chalcopyrite SnZnP₂ (I-42d) was studied in HSE06 with spin-orbit coupling where it matters, averaged at 300 K, where its average hole effective mass (HSE06) equals 0.49 m0.

Np-237 Moessbauer spectrometry of neptunium cobalt beryllium phosphide NpCoBeP₂ (I-4m2) was studied in r2SCAN, where its chemical isomer shift of neptunium with respect to NpAl₂ equals 14 mm/s.

Ba₃BP₃O₁₂ (Ibca) (T = 300 K) was studied in r2SCAN, where its lattice contribution to the thermal conductivity parallel to a equals 1.1 W/m·K, its phonon thermal conductivity along b equals 0.86 W/m·K and its κ_lat (c axis) equals 0.70 W/m·K.

Within HSE06, MgGeAs₂(101) [I-42d]/AgGaSe₂(101) [I-42d], lattice match 2 (remark: this method missed its lab check) is found to have a ΔEv (MgGeAs₂ relative to AgGaSe₂) of 0.40 eV and a ΔEc (MgGeAs₂ relative to AgGaSe₂) of 0.53 eV.

the Ti-Ga compound Ti₃Ga (Pmmn) was studied in r2SCAN, where its V/N equals 16.2 Å³ per atom. As measured, Ti3Ga (P63/mmc) has a volume of 16.54 Å³/atom (diffraction).

the lanthanum iron tin carbide La₂₁Fe₈Sn₇C₁₂ (Fm-3m) was studied in r2SCAN, where its La 5d contribution to N(EF) in states per eV per La atom equals 0.34, its La 4f contribution to N(EF) in states per eV per La atom equals 0.048, its Fe 3d contribution to N(EF) in states per eV per Fe atom equals 0.58, its Sn 5s contribution to N(EF) in states per eV per Sn atom equals 0.005, its Sn 5p contribution to N(EF) in states per eV per Sn atom equals 0.25 and its C 2p contribution to N(EF) in states per eV per C atom equals 0.12.

the scandium indium sulfide ScInS₃ (Fddd) (temperature: 300) was studied in derived from AMSET without the carriers' screening of phonons (r2SCAN's bands fitted to HSE06's, with spin-orbit coupling), and from the phonons' Boltzmann equation (r2SCAN+rVV10), where its peak p-type ZT at 600 K with the lattice thermal conductivity scaled from 300 K equals 0.317.

Within r2SCAN+rVV10, a film of GaSb(110) [F-43m] on AgGaS₂(101) [I-42d] is found to have a work of separation W_sep of 0.715 J m-2, a minimum atom–atom distance between film and substrate of 2.37 Å and an interface dipole potential step ΔV of -0.309 eV.

Ra3Cm2MoO9 (P-3m1) was studied in r2SCAN, where its VB1–VB2 splitting in the spin channel of the VBM equals 0.00 eV.

Within CCSD(T) embedded in RPA+, Zn hopping between interstitial positions in bixbyite Y₂O₃ (q = 0) (remark: In r2SCAN a form with the displaced host atom further from the guest, or the host further rearranged, lies up to 0.4 eV below the lowest compact form; this method missed its lab check) is found to have a migration barrier in all three dimensions of 0.29 eV.

A Cl-for-O substitution in calcium tin oxide Ca₂SnO₄ (Imma) (8h site at (0, 0.04, 0.25), under the most favorable growth conditions for the defect) was studied in r2SCAN with HSE06 band edges, where its formation energy E_f of the defect with charge +1 for a Fermi level at the top of the valence band equals -1.71 eV and its formation energy E_f of the defect with charge -1 for a Fermi level at the top of the valence band equals 5.25 eV.

the rubidium bismuth tin sulfide RbBiSnS₃ (P2₁/m) was studied in r2SCAN+rVV10 shifted to the HSE06 gap, where its computed offset of the absorption onset above the band gap equals 0.33 eV, its E_onset (direct absorption, α = 10/μm) equals 2.88 eV, its absorption coefficient at 589 nm from direct transitions equals 0.00 per μm and its ideal solar cell efficiency for a 0.5 μm thick absorber with direct absorption only equals 14.9 %.

MnAs2 (Pnnm) was studied in PBEsol+DMFT, where its long-time d-shell moment in the paramagnet (maximum over sites) equals 1.194 μ_B, its largest instantaneous d-electron local moment equals 2.169 μ_B and its quasi-particle mass in units of the bare band mass equals 2.570.

Within r2SCAN, the strontium silicide Sr₂Si (P6₃/mmc) is found to have an electric field gradient Vzz at Si of 1.72 ×10²¹ V/m² and a silicon electric field gradient (EFG) asymmetry parameter of 0.00.

the strontium calcium tin oxide Sr₂CaSnO (P4/mmm) was studied in PBEsol, where its shear modulus (VRH average) equals 40.71 GPa, its E_Hill equals 96.84 GPa, its elastic constant C11 equals 104.8 GPa, its elastic constant C12 equals 20.11 GPa, its elastic constant C13 equals 31.29 GPa and its elastic constant C33 equals 92.88 GPa.

MnCrTiP₃O₁₂ (R3c) was studied in r2SCAN+U, where its bulk-to-shear modulus ratio equals 2.19, its longitudinal elastic wave velocity (vl) equals 8.43 km s⁻¹, its shear-wave speed cs equals 4.49 km s⁻¹, its mean sound velocity vm equals 5.02 km s⁻¹, its Debye temperature TD equals 649 K and its κL,min equals 1.8 W/m·K.

Within r2SCAN, the sodium barium iron hydride NaBaFeH₆ (F-43m) is found to have a magnetization M of 0.11 Bohr magnetons per atom.

Within r2SCAN, a neutral Zn vacancy in La2PdZn3 (Pmm2) (site 1d at 0.5 0.5 0.15, Zn-rich) is found to have a formation enthalpy of 0.99 eV.

the potassium mercury zinc fluoride K₃HgZn₂F₉ (P-3m1) was studied in r2SCAN, where its minimum zinc–fluorine bond distance d_min equals 2.00 Å, its minimum mercury–fluorine bond distance d_min equals 2.26 Å and its minimum potassium–fluorine bond distance d_min equals 2.91 Å.

Within SevenNet-l3i5 (machine-learned potential), a Si-for-Nb substitution in beta-Nb₂C (1-in-18 replacement) is found to have a substitution energy of 1.41 eV.

Within r2SCAN+rVV10, La₂GeS (I4₁/amd) is found to have an ε2 at 3 eV excluding the intraband (Drude) term of 7.4 and an ε2 at 5 eV excluding the intraband (Drude) term of 6.3.

Within r2SCAN, Sr2Au4Ga3Bi (P-4m2) is found to have a free-carrier plasma frequency of 4.81 eV, a vF,rms of 6.66 ×10⁵ m/s, a ρ0 × λ of 15.1 ×10⁻¹⁶ Ω m², a lowest Drude plasma frequency of 3.45 eV, a largest principal plasma frequency of 5.36 eV and a resistivity–mean free path product along the best axis of 11.9 ×10⁻¹⁶ Ω m².

CdGaSbTe (Pmn21) was studied in r2SCAN, where its volumetric mass density equals 5.63 g/cm^3, its energy relative to competing phases equals 31 meV per atom and its cohesive energy per atom equals 2.55 eV atom⁻¹.

a film of GaSb(110) [F-43m] on SrIn₂P₂(10-12) [P6₃/mmc], lattice match 2 was studied in r2SCAN+rVV10, where its work of separation W_sep equals 0.850 J m-2, its minimum atom–atom distance between film and substrate equals 2.35 Å and its interface dipole potential step ΔV equals 0.114 eV.

Within r2SCAN with HSE06 band edges, an In-for-Cd substitution in CdSiAsP (I2₁2₁2₁) is found to have a trap level Et − Ev (+1/0) of 1.82 eV and a donor ionization energy (+1/0) of 0.03 eV.

amorphous Al53Y39Si8 oxide was studied in r2SCAN (remark: a learned potential made the glass), where its ε(0) equals 11.815.

Within PET-OMAD-S (machine-learned potential), L11 CuPt ((10-10) biaxial strain, ε = +1.6%) is found to have a V/N of 13.6 Å³ per atom.

AuCuS (Cmcm) was studied in mBEEF (remark: doubtful: it includes the strain energy of another functional's geometry), where its enthalpy of formation equals -0.11 eV atom⁻¹.

the yttrium cobalt boride YCo₂B₂ (I4/mmm) was studied in r2SCAN, where its plasma frequency equals 4.3 eV, its vF,rms equals 0.54 ×10⁶ m/s, its sum of the spin-up and spin-down DOS at the Fermi energy equals 0.29 per eV per atom, its electron-phonon coupling parameter λep equals 0.23, its electron-phonon coupling parameter for transport equals 0.24 and its λtr-weighted median phonon energy equals 26 meV.

AuRbPSe₂S (C2/m) was studied in r2SCAN+rVV10 shifted to the HSE06 gap, where its refractive index n (λ → ∞) equals 2.41, its ε∞ equals 5.79, its n(589 nm) equals 2.64, its long-wavelength birefringence equals 0.148, its optical birefringence at 589 nm equals 0.378 and its E_onset (direct absorption, α = 1/μm) equals 2.18 eV.

the strontium tin oxide Sr₂SnO₄ (P4₂/ncm) ((001) biaxial strain, ε = +1.2%) was studied in HSE06, where its computed VBM–CBM gap equals 4.42 eV. As measured, unstrained Sr2SnO4 (Cmce) has an optical gap of 4.6 eV (roughly, at an unstated temperature, by optical absorption).

A S antisite on the C site in B₂CS (I-42d) (in the growth environment that most promotes this defect) was studied in r2SCAN with HSE06 band edges (remark: further charges may be stable), where its formation energy E_f of the defect with charge +2 for a Fermi level at the top of the valence band equals 0.64 eV.